{"formula": "HoSI", "sg": "Pmmn", "xc": "hybrid DFT (HSE06)", "remark": "4f levels left out", "theoretical minimum vertical gap between the valence and conduction bands [eV]": 3.35}
{"formula": "sodium hexafluorophosphate", "sg": "P312", "xc": "hybrid DFT (HSE06)", "theoretical minimum vertical gap between the valence and conduction bands [eV]": 10.13}
{"formula": "germanium monohydride", "sg": "P-3m1", "xc": "hybrid DFT (HSE06)", "theoretical minimum vertical gap between the valence and conduction bands [eV]": 1.75}
{"formula": "sodium tetrahydridoborate", "sg": "R-3m", "xc": "DFT (PBE)", "theoretical minimum vertical gap between the valence and conduction bands [eV]": 6.59}
{"formula": "antimony telluride iodide", "sg": "F-43m", "xc": "hybrid DFT (HSE06)", "theoretical minimum vertical gap between the valence and conduction bands [eV]": 1.86}
{"formula": "UO3", "sg": "Pm-3m", "xc": "hybrid DFT (HSE06)", "theoretical minimum vertical gap between the valence and conduction bands [eV]": 3.59, "observed": "UO3 (P21): band gap = 2.17 eV (experimental value quoted from Idriss)"}
{"formula": "LiDyS2", "sg": "P-3m1", "xc": "hybrid DFT (HSE06)", "remark": "4f levels left out", "theoretical minimum vertical gap between the valence and conduction bands [eV]": 3.34}
{"formula": "LiCo2O3", "sg": "C2/m", "xc": "hybrid DFT (HSE06)", "theoretical minimum vertical gap between the valence and conduction bands [eV]": 3.23, "calculated density [g/cc]": 5.61}
{"formula": "Mg5Ni2O6(OH)2", "sg": "I4/mmm", "xc": "r2SCAN+U+rVV10", "theoretical minimum vertical gap between the valence and conduction bands [eV]": 4.10}
{"formula": "Na2LiScO2(N3)2", "sg": "C2/m", "xc": "r2SCANh", "theoretical minimum vertical gap between the valence and conduction bands [eV]": 4.93, "calculated density [g/cc]": 2.59, "decomposition energy ΔE_d (compound minus competing phases) [meV/atom]": 73}
{"formula": "NbS2ICl", "sg": "P-1", "xc": "hybrid DFT (HSE06)", "theoretical minimum vertical gap between the valence and conduction bands [eV]": 2.30}
{"formula": "Sr3WO4F4", "sg": "P-43m", "xc": "hybrid DFT (HSE06)", "theoretical minimum vertical gap between the valence and conduction bands [eV]": 6.93}
{"formula": "post-perovskite CaPtO3", "xc": "hybrid DFT (HSE06)", "theoretical minimum vertical gap between the valence and conduction bands [eV]": 3.21, "theoretical E_gap with SO coupling [eV]": 3.14}
{"formula": "Cs2CdF4", "sg": "I4/mmm", "xc": "DFT (r2SCAN)", "theoretical minimum vertical gap between the valence and conduction bands [eV]": 5.69}
{"formula": "zirconium(III) iodide", "sg": "P-62c", "xc": "hybrid DFT (HSE06)", "theoretical minimum vertical gap between the valence and conduction bands [eV]": 1.37}
{"formula": "caesium perchlorate", "sg": "P4/nbm", "xc": "hybrid DFT (HSE06)", "theoretical minimum vertical gap between the valence and conduction bands [eV]": 7.45}